Calculated properties

CaIr₂P₂ (P3₂21), hole-type charge carriers | r²SCAN with spin–orbit coupling (remark: The undoped crystal's own electrons and holes change the coefficient by 10 μV/K or more up to 10¹⁸ per cm³ at 300 K, up to 10²⁰ at 600 K and up to 10²⁰ at 900 K, and the second set's often at heavier doping and lower temperature too. Those values, of which some even have their sign reversed, hang on the gap, and on giving electrons and holes the same relaxation time. r2SCAN usually makes a gap too narrow. HSE06 gives these bands a gap of 0.57 eV) | Seebeck coefficient at 600 K (doping 1e+18 per cm³): -36 μV/K | Seebeck coefficient at 600 K (doping 1e+19 per cm³): 119 μV/K | Seebeck coefficient at 600 K (doping 1e+20 per cm³): 292 μV/K | Seebeck coefficient at 600 K (doping 1e+21 per cm³): 128 μV/K
YSeCl (Pmmn) | r²SCAN+rVV10 shifted to the HSE06 gap | refractive index at long wavelengths: 2.17 | electronic permittivity: 4.70 | refractive index at 589 nm: 2.28 | birefringence at long wavelengths: 0.236 | birefringence at 589 nm: 0.311 | Abbe number: 14
Sc₂Pt₂Ge₃ (Cmcm) | r2SCAN | colour CIELAB (L*): 75 | colour CIELAB (a*): 2 | colour CIELAB (b*): 0.00 | colour CIELAB (C*): 2
Pd₂In₃ (P3̄m1) | r2SCAN | mean phonon frequency (Pd): 116 cm-1 | mean phonon frequency (In): 114 cm-1
Ru₂Si (Fm3̄m), at 12 GPa | optB88-vdW | density of states within about 0.2 eV of the Fermi level: 1.056 states/eV per atom | mean Fermi velocity: 5.093 10⁵ m/s
LiPbLaSe₃ (P2₁/m) | r²SCAN+rVV10 | energy above hull: 60 meV/atom | cohesive energy: 4.34 eV/atom | density: 6.02 g/cm³ | formation energy with spin-orbit coupling: -1.462 eV/atom
VOF (Ama2) | r²SCAN+U shifted to the HSE06 gap | refractive index at 589 nm (along a): 2.42 | refractive index at 589 nm (along b): 2.42 | refractive index at 589 nm (along c): 2.32
Ag₂SiO₃ (P2₁2₁2₁), -1.6% uniaxial strain along [010] | r2SCAN | hole mass (harmonic mean over directions): 2.104 m_e | energy relative to the unstrained cell: 0.473 meV/atom | uniaxial stress, positive in tension: -0.617 GPa
L21 MnCo₂Ge, -4.5% biaxial strain in the (001) plane | HSE06 | lowest optical phonon at the zone centre (negative if imaginary): 211.8 cm⁻¹
Bi₂Se₃ (P2₁/m), at 300 K | r²SCAN+rVV10 | median free path (heat carriers): 19 nm | median speed (heat carriers): 1.2 km/s | median lifetime (heat carriers): 15 ps
La₅Al₂Se₂ (Cmce) | r²SCAN+rVV10 | electrons per atom (filled shells, La 5d): 2.2 | band centre from the Fermi level (filled shells, La 5d): -1.87 eV | electrons per atom (filled shells, La 4f): 0.1 | band centre from the Fermi level (filled shells, La 4f): -1.63 eV | electrons per atom (filled shells, Al 3p): 2.2 | band centre from the Fermi level (filled shells, Al 3p): -1.31 eV
C₁₁H₁₈F₃NO₃ (P2₁/m) | r²SCAN+rVV10 | mean electron mass: 44.00 m_e
SrCaAl4 (F-43m) | r2SCAN | shear modulus: 41 GPa | Young's modulus: 99 GPa
CsGeSbBr6 (P312) | LDA | energy of formation: -1.17 eV/atom
AgMg2InTe4 (I-42m), Fe on Mg's site | r²SCAN+rVV10 with HSE06 band edges | zero phonon line (electron capture at charge +1): 1.51 eV | relaxation energy (electron capture at charge +1): 0.13 eV | emission peak if radiative (electron capture at charge +1): 1.38 eV | emission width at 300 K (electron capture at charge +1): 0.19 eV
PdAl4Si (I41/amd) | SevenNet-0 (machine-learned potential) | energy of formation: -0.35 eV/atom
Cs₂Ba₄CuZn₄Ge₄Si₂₅(101) (P1) | r2SCAN | surface energy: 0.84 J/m2
K2Ba3Cu2Sb2S10 (C2/m) | r²SCAN+rVV10 | distance to the next valence band: 0.14 eV
Dy2Cr2C3 (C2/m) | r2SCAN | width of the hyperbolic range of photon energy: 0.00 eV | chroma C*: 1 | lightness L*: 69.9 | redness a*: 1 | yellowness b*: 0.0 | least plasma energy over polarisations: 1.61 eV
Ag₂Bi₂O₂SeS (P4mm), hole-type charge carriers | r²SCAN with spin–orbit coupling (remark: The undoped crystal's own electrons and holes change the coefficient by 10 μV/K or more up to 10¹⁸ per cm³ at 600 K and up to 10¹⁹ at 900 K, and the second set's often at heavier doping and lower temperature too. Those values, of which some even have their sign reversed, hang on the gap, and on giving electrons and holes the same relaxation time. r2SCAN usually makes a gap too narrow. HSE06 gives these bands a gap of 0.92 eV) | highest power factor over relaxation time (300 K): 19 ×10¹⁰ W/(m K² s) | highest power factor over relaxation time (600 K): 45 ×10¹⁰ W/(m K² s) | highest power factor over relaxation time (900 K): 60 ×10¹⁰ W/(m K² s)
Cu₂InSnS₄ (I4̄2m) | r2SCAN | reflectance (450 nm): 26 % | reflectance (550 nm): 23 % | reflectance (633 nm): 19 % | reflectance (650 nm): 21 %
TiNi12Zn3 (P4/mmm) | r²SCAN with spin–orbit coupling | magnetic anisotropy constant: -0.079 MJ/m³ | magnetic anisotropy energy: -0.0079 meV per magnetic atom | spin magnetisation: 0.29 T
Ge₃P₄ (P4̄3m), at 300 K | r2SCAN | frequency below which heat is carried (50%): 76 cm-1 | frequency below which heat is carried (90%): 136 cm-1
BaSb (Pbca), 121Sb Mössbauer resonance | r²SCAN+rVV10 | isomer shift against InSb (Sb): 0.32 mm/s | quadrupole coupling (Sb): -18.47 mm/s | field gradient Vzz (Sb): 42.1 ×10²¹ V/m² | field gradient's asymmetry (Sb): 0.08
KNaCuP₂O₇ (P2₁/c) | r2SCAN | hole mass (along a): 27 m_e
Mg₂PtSn (P6₃/mmc) | PBEsol | lowest optical phonon at the zone centre (negative if imaginary): 44.17 cm⁻¹
hexagonal TiB₂, +2.4% biaxial strain in the (10-10) plane | HSEsol | volume: 8.6 Å³/atom; vs measured: unstrained TiB2 (P6/mmm): volume 8.55 Å³/atom (diffraction)
Pm-3m LuMg(100) on P41212 SiO2(001) | r²SCAN+rVV10 with HSE06 band edges (remark: this method failed a lab check: a barrier's change between two metals on one substrate) | electron barrier: 1.93 eV | hole barrier: 5.63 eV
Y3Cu2In3 (P-62m) | r2SCAN | resistivity times mean free path along worst axis: 26.0 ×10⁻¹⁶ Ω m²
NbW₃S₃Se₅ (P3m1) | LDA | density of states within about 0.4 eV of the Fermi level: 0.234 states/eV per atom
MgTaN₂ (I4₁/amd) | r²SCAN, Reuss's bound at 300 K | Reuss bulk modulus at 300 K by r2SCAN: 247.3 GPa
Ni₅SiP (P4/mmm) | rMS-RPBEl | density of states within about 0.2 eV of the Fermi level: 0.557 states/eV per atom